First-principles data

When CoGeLaSi2 (space group I4mm) is calculated with r²SCAN, the silicon electric field gradient (V_zz) is 6.38 ×10²¹ V/m² and the EFG asymmetry parameter η at the Si site is 0.37.

We ran LDA on C16H10HgN4O2 (space group P-1) (at 1 GPa) and found that its calculated lowest direct band-gap energy E_dir is 1.687 eV.

We ran r²SCAN on YRh2Si (space group Cmcm) and found that its maximum ρλ over the transport axes is 24.9 ×10⁻¹⁶ Ω m².

When MgO7P2Sn (space group P-1) is calculated with r²SCAN, the electron effective mass m* along a direction tilted 12° from the reciprocal axis b* is 0.81 mₑ, the effective mass of electrons at an angle of 15° to the crystallographic a axis is 3.7 mₑ and the electron effective mass in a direction tilted 13 degrees from the perpendicular to the ab plane is 4.8 mₑ.

When BaFrSb (space group Pnma) is calculated with r2SCAN+rVV10, the Ba–Sb nearest-neighbor distance is 3.47 Å and the Fr–Sb nearest-neighbor distance is 3.97 Å.

We ran r2SCAN + SOC on mobile holes (h⁺) in DyTe2Tl (space group R-3m) (remark: The undoped crystal's own electrons and holes change the coefficient by 10 μV/K or more up to 10¹⁸ per cm³ at 900 K, and the second set's often at heavier doping and lower temperature too. Those values hang on the gap, and on giving electrons and holes the same relaxation time. r2SCAN usually makes a gap too narrow. In the DFT code and without spin-orbit coupling, HSE06 gives these bands a gap of 0.95 eV) and found that its 600 K Seebeck coefficient when doped to 1e+18 carriers per cubic centimeter is 375 μV/K, its 600 K Seebeck coefficient when doped to 1e+19 carriers per cubic centimeter is 193 μV/K and its 600 K Seebeck coefficient when doped to 1e+20 carriers per cubic centimeter is 67 μV/K.

When Ag3BiCd2O6 (space group C2/m) is calculated with r²SCAN, the specific heat capacity at 300 K is 0.300 kJ/(kg K).

We ran r2SCAN+rVV10 on LaTe2Y (space group R-3m) and found that its 5d orbital population per La atom (occupied states) is 2.3, its 4f orbital population per La atom (occupied states) is 0.2, its La 4f-band center vs. E_F (occupied states) is -1.87 eV, its 4d orbital population per Y atom (occupied states) is 2.2, its 5s orbital population per Te atom (occupied states) is 1.6 and its Te 5s-band center vs. E_F (occupied states) is -12.62 eV.

When a (100)-cut slab of BaCuGe3 (ca. 9 Å thick, in the ordered crystal's own setting) is calculated with optPBE-vdW, the work function is 3.7 eV.

We ran r2SCAN+U on Li3MnTaO6 (space group C2) and found that its magnetic polarization J is 0.32 T.

When B20 MnSi (space group P213) is calculated with r²SCAN, the magnetic moment is 1.0 μB/atom. In the lab, MnSi (P213) shows a saturation moment per atom of 0.2 μB (cubic B20, single crystal, SQUID magnetometry).

When the point defect Cl_O in γ-BLiO2 (growth conditions giving the lowest defect formation energy) is calculated with r2SCAN with HSE06 band edges, the charge-state 0 formation energy (E_F at the VB maximum) is 6.43 eV and the charge-state -1 formation energy (E_F at the VB maximum) is 13.01 eV.

When Mn2S6Ti (space group P-3m1) is calculated with r2SCAN+rVV10, the incompressibility is 40 GPa.

When Na2O6TeTi (space group R3) is calculated with r2SCANh, the high-frequency dielectric constant is 3.41, the lowest Γ-point optical vibrational wavenumber is 165 cm⁻¹ and the highest Γ-point phonon frequency including LO–TO splitting is 765 cm⁻¹.

When CaO8Zn7 (space group P3m1) is calculated with HSE, the ΔE_f is -1.7 eV atom⁻¹.

When B6Lu2Ni3 (space group Cmmm) is calculated with r²SCAN, the R(450 nm) is 49 %, the R(550 nm) is 53 %, the R(633 nm) is 59 % and the R(650 nm) is 59 %.